Simulation summary

[PET-OMat-S (machine-learned potential)] MnNi5Fe2 (space group I4/mmm) (remark: without LO-TO splitting): top optical phonon = 285 cm⁻¹
[r2SCAN+rVV10] SrSn2Se3 (space group Immm) (remark: has imaginary modes; without LO-TO splitting): top optical phonon = 179 cm⁻¹
[HSE06] HfVF6 (space group Fm-3m) (remark: without LO-TO splitting): top optical phonon = 661 cm⁻¹
[SevenNet-l3i5 (machine-learned potential)] Rb5LiSOTe (space group P4mm) (remark: without LO-TO splitting): top optical phonon = 724 cm⁻¹
[r2SCAN] rock-salt BaO (space group Fm-3m), +2.4% biaxial strain in the (001) plane, other dimensions held (remark: without LO-TO splitting): top optical phonon = 115 cm⁻¹ [experiment: unstrained BaO (Fm-3m): highest zone-centre phonon = 146 cm⁻¹ (infrared TO mode)]
[PBEsol] CdHfPd2 (space group Fm-3m) (remark: without LO-TO splitting): top optical phonon = 165 cm⁻¹
[PBEsol] Hf2ZnN (space group R-3m) (remark: without LO-TO splitting): top optical phonon = 545 cm⁻¹
[r2SCAN+rVV10] BaZnSe2 (space group Pnma) (remark: without LO-TO splitting): top optical phonon = 267 cm⁻¹
[r2SCAN+D3(BJ)] AuBS2 (space group I-42d) (remark: without LO-TO splitting): top optical phonon = 631 cm⁻¹
[MACE-MPA-0 (machine-learned potential)] Sr2GaBiO6 (space group C2/m) (remark: without LO-TO splitting): top optical phonon = 618 cm⁻¹
[r2SCAN] PbBiO(PO4) (space group P-1) (remark: without LO-TO splitting): top optical phonon = 1018 cm⁻¹
[MACE-MPA-0 (machine-learned potential)] BaCuBSe3 (space group C2/m), at 6 GPa (remark: without LO-TO splitting): top optical phonon = 693 cm⁻¹
[r2SCAN] lead fluorobromide (PbBrF) (space group P4/nmm) (remark: without LO-TO splitting): top optical phonon = 272 cm⁻¹
[r2SCAN] Na2CuF4 (space group P21/c) (remark: without LO-TO splitting): top optical phonon = 515 cm⁻¹
[HSE06] MgBeSn2P2As2 (space group P1), biaxially strained by +3% in the (001) plane, cell otherwise fixed (remark: without LO-TO splitting): top optical phonon = 474 cm⁻¹
[r2SCAN] monoclinic Cu2SiS3, uniaxial strain ∥ [001]: +1.2% (remark: without LO-TO splitting): top optical phonon = 551 cm⁻¹